Calculated properties

Q: What does DD-r²SCANH with spin-orbit coupling give for cubic Sn<sub>3</sub>PdCa<sub>24</sub>O<sub>32</sub> [No. 221]?
A: The theoretical band gap is 5.45 eV.

Task: estimate the r²SCAN-L result for tetragonal CuPt<sub>12</sub>Re<sub>3</sub> [No. 123] (under +4.5% shear between [001] and [100]).
Answer: theoretical band gap 0.00 eV

Task: estimate the HSE06 result for BaGe2PN5 [Pna21].
Answer: theoretical band gap 3.23 eV

Q: What does r²SCAN+rVV10 give for monoclinic AuPt<sub>2</sub>Se<sub>6</sub> [No. 12]?
A: The theoretical band gap is 0.00 eV.

Q: What does HSE06 give for monoclinic Ni<sub>3</sub>PdTi<sub>2</sub>HfP<sub>4</sub> [No. 6] (+2% equibiaxial strain in (001))?
A: The theoretical band gap is 0.00 eV.

Task: estimate the HSE06 result for TiNbC [P3m1] (P3m1 order with 25% unlike pairs).
Answer: theoretical band gap 0.00 eV

When PdTaTe5 (Cmcm) is measured, the band gap is 0 eV (layered orthorhombic, metallic, no gap).
Q: What does HSE06 give for orthorhombic PdTaTe<sub>5</sub> [No. 63]?
A: The theoretical band gap is 0.00 eV.

Task: estimate the r²SCAN+rVV10 result for trigonal Y<sub>2</sub>TeS<sub>2</sub> [No. 164] (spin-paired calculation).
Answer: theoretical band gap 1.89 eV

Q: What does r²SCAN give for orthorhombic AlGa<sub>2</sub>As<sub>2</sub>P [No. 44]?
A: The theoretical band gap is 1.74 eV.

In the lab, unstrained LiO (P63/mmc) shows an optical gap of 3.0 eV (powder, 295 K, UV/Vis diffuse reflectance).
Task: estimate the HSE06 result for hexagonal lithium peroxide [No. 189] (+3% uniaxial deformation along [1-100]).
Answer: theoretical band gap 4.12 eV

When unstrained SiO2 (amorphous) is measured, the band gap is 8.9 eV (approximate).
Task: estimate the HSE06 result for moganite (silica) (+1.6% equibiaxial strain in (010)).
Answer: theoretical band gap 7.66 eV

Q: What does HSE06 give for Be2Sn2As3P [C2]?
A: The theoretical band gap is 1.36 eV.

Task: estimate the HSE06 result for the (110) surface of tetragonal InAu<sub>5</sub>Ca<sub>4</sub> [No. 123] (5.0 Å thick).
Answer: theoretical band gap 0.00 eV

Task: estimate the PBEsol result for cubic GaCoFeV [No. 216] (-1.6% equibiaxial strain in (001)).
Answer: theoretical band gap 0.00 eV

Task: estimate the HSE06 result for beta-thallium(I) orthovanadate.
Answer: theoretical band gap 3.57 eV

In the lab, unstrained Cu3Pt (disordered fcc (A1), Fm-3m) shows a band gap of 0 eV (metallic, no gap).
Q: What does PBEsol give for orthorhombic Cu<sub>3</sub>Pt [No. 25] (-1% uniaxial deformation along [010])?
A: The theoretical band gap is 0.00 eV.

Q: What does HSE06 give for monoclinic NpHI<sub>2</sub> [No. 8]?
A: The theoretical band gap is 2.98 eV.

Q: What does r²SCAN give for tetragonal NiPd<sub>2</sub>WGe<sub>2</sub> [No. 115] (under 6 GPa)?
A: The theoretical band gap is 0.00 eV.

Q: What does HISS give for the (111) surface of cubic Ir<sub>3</sub>Cr [No. 221] (6.5 Å thick)?
A: The theoretical band gap is 0.00 eV.

Task: estimate the HSE06 result for triclinic BaRe<sub>2</sub>O<sub>8</sub>·H<sub>2</sub>O [No. 2].
Answer: theoretical band gap 5.61 eV

Q: What does HSE06 give for orthorhombic OsPtRbO<sub>6</sub> [No. 74]?
A: The theoretical band gap is 0.00 eV.

Task: estimate the HSE06 result for monoclinic Ta<sub>4</sub>Cu<sub>2</sub>O<sub>11</sub> [No. 15].
Answer: theoretical band gap 2.71 eV

Task: estimate the AM05 result for cubic InAu<sub>2</sub>Ca [No. 225].
Answer: theoretical band gap 0.00 eV

Q: What does an optimally tuned hybrid with spin-orbit coupling give for orthorhombic SnMgAsP [No. 24]?
A: The theoretical band gap is 1.84 eV.